DFT results

According to r2SCAN meta-GGA, PbCo₂Fe (space group Fm3̄m, no. 225) has a volume per atom of 14 Å³/atom.
According to SevenNet-0 (machine-learned potential), Co₂W (space group Immm, no. 71) has a volume per atom of 12 Å³/atom.
According to optB88-vdW, AgCu₂W (space group P4/mmm, no. 123) has a volume per atom of 15 Å³/atom.
At the r2SCAN meta-GGA level, Co2Zn2SnGe (space group Amm2) (1 + 1 superlattice) shows a volume per atom of 16 Å³/atom.
At the r2SCAN meta-GGA level, Ag₅LaF₈ (space group I4̄m2, no. 119) shows a volume per atom of 15 Å³/atom.
At the rMS-RPBEl level, Al₂O₃ (space group R3m, no. 160) (-1.2% equibiaxial strain in (101̄0)) shows a volume per atom of 9 Å³/atom. Measurements on unstrained Al2O3 (R-3c) find a volume of 8.48 Å³/atom (diffraction).
At the r2SCAN+SOC level, NiPtSi₂ (space group Pmc2₁, no. 26) shows a volume per atom of 13 Å³/atom.
At the r2SCAN meta-GGA level, Ga₂Cu₅Fe (space group P4/mmm, no. 123) shows a volume per atom of 12 Å³/atom.